Mg3SbAs (C2/m) by PET-OMAD-S (machine-learned potential) (remark: doubtful: the cell and its end members may not have kept one structure) -> ΔH_mix relative to Mg3Sb2 (P-3m1) and Mg3As2 (P-3m1) 18.64 meV atom⁻¹
HfSiC2 (P3m1, No. 156), -1% biaxial strain in the (11-20) plane by PBE -> strain energy per atom 2.826 meV atom⁻¹, half-trace of the in-plane stress tensor (compression negative) -3.415 GPa
zincblende BP, -3% biaxial strain in the (001) plane by r2SCAN -> mean atomic volume 11 Å³ per atom; vs experimental value: unstrained BP (F-43m): volume = 11.68 Å³/atom (diffraction)
RuCrSr2O6 (Cmc21, No. 36), transition: Curie by PBE+U linear response -> Curie-Weiss temperature from linear response -933 K, linear-response magnon bandwidth W 182 meV
CsSrCl3 (P4/mbm) by r2SCAN+rVV10 -> cesium p-band centre (occupied states only) -5.77 eV, energy gap from the top of the Cs p band up to the bottom of the Cl p band 4.35 eV
rutile-type IrO2, +2.4% biaxial strain in the (001) plane by r2SCAN -> bulk resistivity at room temperature 10 uOhm cm; vs experimental value: unstrained IrO2 (rutile, P42/mnm): resistivity = 49 μΩ cm (300 K)
Ge2Sn (I41/amd, No. 141) by PET-OMAD-S (machine-learned potential) -> mean atomic volume 27 Å³ per atom
WGeSi(001) (C2/m, No. 12), 18.3 Å film by PBEsol (remark: doubtful: it includes the strain energy of another functional's geometry) -> surface energy σ 1.6 J m-2
Lu2ZrF10 (P21) by r2SCAN -> density 4.51 g/cm^3, crystal binding energy relative to isolated atoms 5.98 eV atom⁻¹
NiBO3 (R-3) by PBE -> formation energy -1.5 eV atom⁻¹
VPt3 (P63/mmc) by PBE -> net magnetic moment μ 0.0 μB/atom; vs experimental value: VPt3 (Cu3Au type, Pm-3m): saturation moment per atom = 0.0253 μB (atomically ordered)
L12 LuAl3 (Pm-3m) by r2SCAN -> λ 0.244, conduction-electron mean free path at 300 K 20.47 nm
AgKRbPS4 (I-4, No. 82), wavelength: 1064 by at 1064 nm, r2SCAN carried to HSE06's gap by Miller's rule -> Kurtz–Perry effective NLO coefficient dKP at a fundamental wavelength of 1064 nm 10.17 pm/V, largest nonlinear optical coefficient d at 1064 nm with all waves polarised in the same direction 13.89 pm/V
Pb2HgTe3 (P-3m1) by WC -> lowest zone-center optical phonon frequency (negative if imaginary) 44.85 cm⁻¹
SnPbSe2 (R-3m, No. 166) by PBEsol -> mean atomic volume 27 Å³ per atom
NiB (Cmcm), -1.2% biaxial strain in the (100) plane by PBEsol -> computed bandgap energy 0.0 eV; vs experimental value: unstrained NiB (Cmcm): band gap = 0 eV (metallic, no gap)